Calculated properties

MgV₄S₈ (space group F4̄3m, No. 216)
functional: r²SCAN
effective DOS N_v (T = 300 K): 1.1e+21 cm^-3
valence-band separation E_v1 − E_v2 within the VBM spin channel: 0.00 eV
energy separation between the spin-up and spin-down valence-band maxima: 0.18 eV

Ba4Pt2Br (space group R-3m)
functional: r²SCAN+rVV10
5d-projected local density of states at the Fermi level per eV per barium atom: 0.55
5d-projected local density of states at the Fermi level per eV per platinum atom: 0.032
4p-projected local density of states at the Fermi level per eV per bromine atom: 0.039

Na₉U₃Si₄O₂₀F₂ (space group P2/m, No. 10)
functional: r²SCAN+U
formation enthalpy: -2.93 eV per atom

TlBiHgTe₃ (space group Cmcm, No. 63)
functional: r²SCAN+rVV10
Tl-site V_zz: -2.56 ×10²¹ V/m²
Bi-site V_zz: 19.2 ×10²¹ V/m²
η_Q(Bi): 0.16
magnitude of the Bi quadrupole coupling constant: 195 MHz
highest ν_NQR(Bi): 32.5 MHz

RbCu₂OsCl₈ (space group P1̄, No. 2)
functional: r²SCAN+U+rVV10
saturation magnetization: 0.12 T
P(E_F): -100 %

SrAgMgF₆ (space group P4₂nm, No. 102)
functional: r²SCAN
density-of-states mass of conduction electrons: 19 m0
effective density of states in the conduction band at room temperature: 2.1e+21 cm^-3
energy of the next same-spin conduction band above the lowest conduction band: 0.00 eV
effective hole mass for density of states calculations: 36 m0
effective DOS N_v (T = 300 K): 5.5e+21 cm^-3
valence-band separation E_v1 − E_v2 within the VBM spin channel: 0.00 eV

InAlO3 (space group R-3), (01-12) surface
functional: r²SCAN
surface energy per unit area: 1.49 J m-2

AgGaTe2 (space group I-42d)
functional: r²SCAN+D4
V/N: 30.3 Å³ per atom
expt.: volume = 29.51 Å³/atom (diffraction)

NaMoTl₂F₆ (space group Fm3̄m, No. 225)
functional: r²SCAN
maximum spin magnetic moment on a single atom: 1.966 Bohr magnetons

AgCr(PO₄)₂ (space group P1̄, No. 2), 300 K
functional: r²SCAN+U
a-axis κ_ph within one 100 nm crystallite: 3.8 W/m·K
phonon thermal conductivity in the b direction inside one 100 nm grain: 5.4 W/m·K
lattice thermal conductivity along the c axis within a single 100 nm grain: 3.5 W/m·K

Ni₆Pt₅Cu (space group Immm, No. 71)
functional: r²SCAN with spin–orbit coupling
μ_orb of Cu (spins ∥ a): -0.001 Bohr magnetons

CdZn₂S₃ (space group Cc, No. 9)
functional: r²SCAN
maximum thickness-shear-mode (TSM) coupling coefficient k²: 1.4 %
largest effective transverse piezoelectric coefficient of a clamped film: 0.23 C m⁻²
maximum piezoelectric energy-harvesting figure of merit (FOM): 0.7 GPa

C₆H₄Br₂O₂S (space group Cc, No. 9)
functional: r²SCAN with spin–orbit coupling
VB spin splitting: 1 meV
CB spin splitting: 0.00 meV

Ca₂RhCuIn (space group Imm2, No. 44)
functional: r²SCAN
Ca-site V_zz: -2.40 ×10²¹ V/m²
η_Q(Ca): 0.92
magnitude of the Ca quadrupole coupling constant: 2.37 MHz
highest ν_NQR(Ca): 0.462 MHz
Rh-site V_zz: -5.69 ×10²¹ V/m²
η_Q(Rh): 0.88

SnZr electrode on a-Al₂O₃
functional: r²SCAN with HSE06 band edges
remark: a learned potential made the glass; doubtful
E_F − E_v at the interface: 4.33 eV

Sr₃Pt₇B₂ (space group R3̄m, No. 166)
functional: r²SCAN
η_Q(B): 0.00